{"compound": "AsLi₆Si", "space_group": "P4/mmm, #123", "method": "a learned potential, on a structure that the potential relaxed and DFT didn't", "MLIP-relaxed volume (no DFT relaxation) [Å^3/atom]": 14.32, "ΔE_f with both energy and relaxation from an ML potential instead of DFT [eV/atom]": -0.491, "MLP-predicted formation energy with respect to competing phases for a structure relaxed by the MLP only, without DFT [meV/atom]": 57}
{"compound": "AuH₆Na₂", "space_group": "Fm3̄m, #225", "method": "a learned potential, on a structure that the potential relaxed and DFT didn't", "MLIP-relaxed volume (no DFT relaxation) [Å^3/atom]": 10.31, "ΔE_f with both energy and relaxation from an ML potential instead of DFT [eV/atom]": 0.055, "MLP-predicted formation energy with respect to competing phases for a structure relaxed by the MLP only, without DFT [meV/atom]": 196}
{"compound": "HgLu₂S₄", "space_group": "P1̄, #2", "method": "a learned potential, on a structure that the potential relaxed and DFT didn't", "MLIP-relaxed volume (no DFT relaxation) [Å^3/atom]": 24.64, "ΔE_f with both energy and relaxation from an ML potential instead of DFT [eV/atom]": -1.733, "MLP-predicted formation energy with respect to competing phases for a structure relaxed by the MLP only, without DFT [meV/atom]": 39}
{"compound": "BiCa₃O", "space_group": "Pm3̄m, #221", "method": "a learned potential, on a structure that the potential relaxed and DFT didn't", "MLIP-relaxed volume (no DFT relaxation) [Å^3/atom]": 22.56, "ΔE_f with both energy and relaxation from an ML potential instead of DFT [eV/atom]": -1.670, "MLP-predicted formation energy with respect to competing phases for a structure relaxed by the MLP only, without DFT [meV/atom]": 178}
{"compound": "SnF2", "space_group": "Pmn21", "method": "a learned potential, on a structure that the potential relaxed and DFT didn't", "MLIP-relaxed volume (no DFT relaxation) [Å^3/atom]": 16.84, "ΔE_f with both energy and relaxation from an ML potential instead of DFT [eV/atom]": -2.300, "MLP-predicted formation energy with respect to competing phases for a structure relaxed by the MLP only, without DFT [meV/atom]": 67, "experimental value": "SnF2 (P212121): volume 18.11 Å³/atom (diffraction); SnF2 (monoclinic, C2/c): formation enthalpy -649 kJ/mol"}
{"compound": "KIn2C4", "space_group": "Pmma", "method": "a learned potential, on a structure that the potential relaxed and DFT didn't", "MLIP-relaxed volume (no DFT relaxation) [Å^3/atom]": 20.23, "ΔE_f with both energy and relaxation from an ML potential instead of DFT [eV/atom]": -0.030, "MLP-predicted formation energy with respect to competing phases for a structure relaxed by the MLP only, without DFT [meV/atom]": 48}
{"compound": "AlF₇KLa", "space_group": "P2₁, #4", "method": "a learned potential, on a structure that the potential relaxed and DFT didn't", "MLIP-relaxed volume (no DFT relaxation) [Å^3/atom]": 13.53, "ΔE_f with both energy and relaxation from an ML potential instead of DFT [eV/atom]": -3.992, "MLP-predicted formation energy with respect to competing phases for a structure relaxed by the MLP only, without DFT [meV/atom]": 23}
{"compound": "SrY2TiO6", "space_group": "R3", "method": "a learned potential, on a structure that the potential relaxed and DFT didn't", "MLIP-relaxed volume (no DFT relaxation) [Å^3/atom]": 13.18, "ΔE_f with both energy and relaxation from an ML potential instead of DFT [eV/atom]": -3.621, "MLP-predicted formation energy with respect to competing phases for a structure relaxed by the MLP only, without DFT [meV/atom]": 110}
{"compound": "BaPbF₆ (barium hexafluoroplumbate(IV))", "space_group": "P4₂/m, #84", "method": "a learned potential, on a structure that the potential relaxed and DFT didn't", "MLIP-relaxed volume (no DFT relaxation) [Å^3/atom]": 14.94, "ΔE_f with both energy and relaxation from an ML potential instead of DFT [eV/atom]": -2.808, "MLP-predicted formation energy with respect to competing phases for a structure relaxed by the MLP only, without DFT [meV/atom]": 58, "experimental value": "BaPbF6 (R-3m): volume 15.08 Å³/atom (diffraction)"}
{"compound": "AlAsMgO₄", "space_group": "Pnma, #62", "method": "a learned potential, on a structure that the potential relaxed and DFT didn't", "MLIP-relaxed volume (no DFT relaxation) [Å^3/atom]": 11.80, "ΔE_f with both energy and relaxation from an ML potential instead of DFT [eV/atom]": -2.528, "MLP-predicted formation energy with respect to competing phases for a structure relaxed by the MLP only, without DFT [meV/atom]": 157}
{"compound": "Pt3In4", "space_group": "C2/m", "method": "a learned potential, on a structure that the potential relaxed and DFT didn't", "MLIP-relaxed volume (no DFT relaxation) [Å^3/atom]": 20.14, "ΔE_f with both energy and relaxation from an ML potential instead of DFT [eV/atom]": -0.446, "MLP-predicted formation energy with respect to competing phases for a structure relaxed by the MLP only, without DFT [meV/atom]": 94}
{"compound": "Lu5Cr3O12", "space_group": "P21/c", "method": "a learned potential, on a structure that the potential relaxed and DFT didn't", "MLIP-relaxed volume (no DFT relaxation) [Å^3/atom]": 11.12, "ΔE_f with both energy and relaxation from an ML potential instead of DFT [eV/atom]": -3.351, "MLP-predicted formation energy with respect to competing phases for a structure relaxed by the MLP only, without DFT [meV/atom]": 55}